First-principles data

crystal	symmetry	functional	remark	formation energy [eV/atom]	measured
SrGaB$_2$S$_2$O$_4$	P$\bar{1}$	SevenNet-0 (machine-learned potential)	doubtful: it relaxed to a cell whose proportions differ from the given one's by over 8%	-1.82	-
BaPtIn2	Cmcm	r2SCAN meta-GGA	-	-0.78	-
Mn5AuS8	F-43m	r2SCAN meta-GGA	-	-0.80	-
TlNiS	P2$_1$/c	r²SCAN+rVV10	-	-0.35	-
Sr3Au2	R-3	r²SCAN+rVV10	-	-0.66	-
Be$_3$WN$_4$	Pmn2$_1$	r2SCAN meta-GGA	-	-0.98	-
MnSeI	Pmmn	r²SCAN+rVV10	-	-0.68	-
AgNiInF6	P-31c	r²SCAN+U	-	-2.25	-
Ba$_2$Sr$_5$Bi$_3$P$_2$	I4/mmm	r²SCAN+rVV10	-	-1.12	-
Rb$_2$Te$_5$	C2/m	r²SCAN+rVV10	-	-0.64	-
ScTa$_2$(P$_2$O$_7$)$_3$	P2$_1$/c	r2SCAN meta-GGA	-	-2.66	-
chalcopyrite BeSnN$_2$	-	r2SCAN meta-GGA	-	-0.43	-
NiZrF$_6$	R$\bar{3}$	DFT-LDA	doubtful: it includes the strain energy of another functional's geometry	-3.11	-
LiY$_2$NCl$_2$	P6$_3$/mmc	DFT (PBEsol)	-	-1.75	-
Cu$_5$Ni$_3$	Cmmm	MS-B86bl	doubtful: it includes the strain energy of another functional's geometry	0.05	-
C4H5N3O5	P-1	HSE06+D3(BJ)	doubtful: it includes the strain energy of another functional's geometry	-0.52	-
Pb5GeTe6	C2/m	DFT-LDA	doubtful: it includes the strain energy of another functional's geometry	-0.27	-
Cs$_2$BaOsO$_6$	Fm$\bar{3}$m	r2SCAN meta-GGA	-	-1.82	-
indium sesquiselenide	Fddd	r²SCAN+rVV10	-	-0.65	In2Se3 (R3m): formation enthalpy -275.8 kJ/mol (recommended value from an assessment of experiments)
Sr$_2$Mg$_4$AgAu$_3$	P$\bar{4}$m2	r2SCAN meta-GGA	-	-0.52	-
CrVMoO7	P-1	HSE06 hybrid DFT	-	-2.21	-
Ag$_2$Fe$_2$ZrO$_5$	P6$_3$/mmc	r²SCAN+U	-	-1.61	-
CuRuO$_3$	Im$\bar{3}$	r²SCAN+U	-	-1.01	-
ZnMoN$_2$	P6$_3$mc	r2SCAN meta-GGA	-	-0.41	-